DFT results

1. BiO4Re [Cmcm]: HSE06 computed band gap with SOC 0.00 eV
2. ordered WS1.25Se0.75 [P3m1]: CHGNet 0.3.0+D3(BJ) (machine-learned potential) volume 18.5 Å^3/atom
3. Co2GaSr [Pmmn]: PBEsol+DMFT long-time d-shell moment in the paramagnet (maximum over sites) 0.757 μ_B, largest instantaneous d-electron local moment 1.526 μ_B, quasiparticle mass enhancement 2.410
4. Hf2PdPtSn2 [Pm]: r²SCAN formation enthalpy -0.93 eV per atom
5. B4TiW3 [Pmm2]: r²SCAN bulk modulus B 326 GPa
6. Cd2HfO6Sn [R3], (0001) biaxial strain, ε = +3%: WC computed band-gap energy 1.64 eV
7. Ca3CoIn3Sn2 [P-62m]: r²SCAN modulus of the cobalt nuclear quadrupole coupling e²Qq/h 59.8 MHz, highest Co NQR frequency 12.8 MHz, principal EFG component V_zz at the In site -8.48 ×10²¹ V/m², electric field gradient asymmetry η at the indium nucleus 0.30, modulus of the indium nuclear quadrupole coupling e²Qq/h 158 MHz, highest In NQR frequency 26.2 MHz
8. CrVO4-type O4PV [Cmcm]: r2SCAN+U volume 10.8 Å^3/atom [observed: volume = 10.65 Å³/atom (diffraction)]
9. As2BaCu [Fmm2]: r²SCAN barium 5p occupation number per atom 6.0, occupied Ba 5p band center relative to the Fermi level -13.38 eV, copper 3d occupation number per atom 9.7, occupied Cu 3d band center relative to the Fermi level -3.03 eV, arsenic 4s occupation number per atom 1.8, occupied As 4s band center relative to the Fermi level -10.53 eV
10. Au3Cs3P2 [R-3m]: PBEsol average electron effective mass 0.44 m_e
11. Y3NbO7 [Cmcm], +0.8% biaxial strain in the (001) plane: PET-OMAD-S (machine-learned potential) volume 12.9 Å^3/atom
12. Mg_Ge or Mg_Si at the Si0.5Ge0.5/Si(110) interface, 1.19 x 10^14 cm^-2: r²SCAN (remark: another sort of site lies lower; the alloy is an ordered stand-in) energy of the substitutional solute deep inside the Si region, relative to the primary interface site 0.46 eV, E(interstitial in Si interior) − E(main interface site) 0.24 eV, energy on the substitutional site in the fifth atomic layer of Si relative to the main interface site 0.46 eV, E_rel (substitutional, Si atomic layer 3, main interface site = 0) 0.43 eV, total energy with the impurity replacing Si in the first atomic layer of Si minus that with it at the main interface site 0.24 eV, E(Ge site, 1st atomic layer of Si0.5Ge0.5) − E(main interface site) 0.06 eV
13. CaHP [Pnma]: r²SCAN wavenumber of the lowest-lying optical phonon at the Brillouin zone centre (negative if imaginary) 107.5 cm⁻¹
14. NbRuV2 [Fm-3m]: r²SCAN optical absorption per unit volume of a small spherical particle in water between 400 and 700 nm 8.5 μm²/μm³, optical absorption per unit volume of a small spherical particle in water between 700 and 1350 nm 2.8 μm²/μm³
15. Sb2S3 [C2/m], S on Sb's site, site 4i at 0.13 0 0.49: DD-RSH-CAM E(−1/+1) - E_VBM 0.75 eV, E_CBM - E(−1/+1) 1.00 eV
16. Cs2Mg2O12W3 [P213]: r²SCAN crystallographic density D_x 5.41 g/cm³, energy relative to competing phases -2 meV per atom, cohesive energy of the solid 5.86 eV per atom
17. ordered Hg0.75Zn0.25S [R3m]: r²SCAN (remark: without LO-TO splitting) highest Γ-point phonon frequency 320 cm⁻¹
18. C12H14I2N2Zn [C2/c]: r2SCAN+rVV10 nitrogen 2p occupation number per atom 4.1, DOS-weighted average of E − E_VBM over occupied N 2p states -6.22 eV, hydrogen 1s occupation number per atom 0.6, DOS-weighted average of E − E_VBM over occupied H 1s states -5.84 eV, zinc 3d occupation number per atom 10, DOS-weighted average of E − E_VBM over occupied Zn 3d states -5.74 eV
19. CCsN2Rb [Cm]: r²SCAN energy offset between the first and second valence bands 0.10 eV
20. Ac2Au4ZnSi3 [P-4m2]: r²SCAN principal EFG component V_zz at the Ac site 9.88 ×10²¹ V/m², electric field gradient asymmetry η at the actinium nucleus 0.83, principal EFG component V_zz at the Zn site -2.40 ×10²¹ V/m², electric field gradient asymmetry η at the zinc nucleus 0.00, modulus of the zinc nuclear quadrupole coupling e²Qq/h 7.09 MHz, highest Zn NQR frequency 2.13 MHz
21. In2Se5 [Cc]: r²SCAN refractive index n_b (E ∥ b) 2.710, refractive index for light polarized at θ = 17° from z and φ = 180° from x 2.766, refractive index for light polarized at θ = 73° from z and φ = 0° from x 2.853
22. junction between CdxZn1−xO (x = 0.1875) and ZnO on a (10−10) ZnO substrate: HSE06+SOC (remark: this method failed a lab check: barrier for holes) VBO (Cd0.1875Zn0.8125O − ZnO) 0.093 eV
23. Ba3O9Sc4 [R-3m], Ba_{Sc}, direct coordinates 0 0 0.16, Wyckoff symbol 6c: r2SCAN with HSE06 band edges (remark: further charges may be stable) number of singly occupied orbitals in the 0 charge state 1, number of singly occupied orbitals in the -1 charge state 0.00
24. Y3Cu3Sb4 [I-43d], electrons: HSE06+SOC maximum S²σ/τ at 600 K for abs(S) ≥ 100 μV/K 10 ×10¹⁰ W/(m K² s), maximum S²σ/τ at 900 K for abs(S) ≥ 100 μV/K 18 ×10¹⁰ W/(m K² s)
25. Y3Pt2AgIn3 [P-62m]: r²SCAN Fermi-level density of states 0.44 per eV per atom
26. LaIBrF [R3m]: r2SCAN+rVV10 formation energy relative to the convex hull 3 meV per atom, cohesive energy of the solid 4.91 eV per atom, crystallographic density D_x 5.23 g/cm³, ΔE_f with SOC -2.886 eV per atom
27. Ru5SiV2 [Pbam]: r²SCAN Fermi-level density of states 0.52 per eV per atom
28. S [C2/c], at 1.5 gigapascals: HSE06+D3 maximum first-shell S–neighbour separation r_max 2.132 Å, relative volume variation -13.70 %
29. cubic CeO2(111) deposited on trigonal BaMg2P2(0001): r2SCAN+rVV10 ideal work of separation 0.842 J/m², shortest interfacial contact distance 2.04 Å, dipole potential step across the interface 0.470 eV
30. C10H15N3O5 [P21]: r2SCAN+rVV10 formation energy relative to the convex hull 196 meV per atom, cohesive energy of the solid 4.65 eV per atom, crystallographic density D_x 1.56 g/cm³
31. FeLiP [P4/nmm]: r²SCAN Curie–Weiss temperature -1240 K
32. GeSiTi [Fdd2]: r²SCAN imaginary part of the dielectric constant due to interband transitions at 0.5 eV 24, imaginary part of the dielectric constant due to interband transitions at 0.75 eV 29, imaginary part of the dielectric constant due to interband transitions at 1 eV 27, imaginary part of the dielectric constant due to interband transitions at 1.25 eV 26, imaginary part of the dielectric constant due to interband transitions at 1.5 eV 23, imaginary part of the dielectric constant due to interband transitions at 2 eV 21